Calculated properties

Cu3Au (space group P63/mmc) by DFT-r2SCAN → energy above hull 8 meV/atom, cohesive energy 3.81 eV/atom, states at Fermi level 0.31 per eV per atom, unenhanced Sommerfeld coefficient 2.92 mJ/(mol K²), density 12.36 g/cm³, formation energy with spin-orbit coupling -0.045 eV/atom; vs experimental value: Cu3Au (Pm-3m): formation enthalpy -29 kJ/mol (320 K); Cu3Au (Fm-3m): Sommerfeld coefficient 2.72 mJ/(mol K²) (disordered)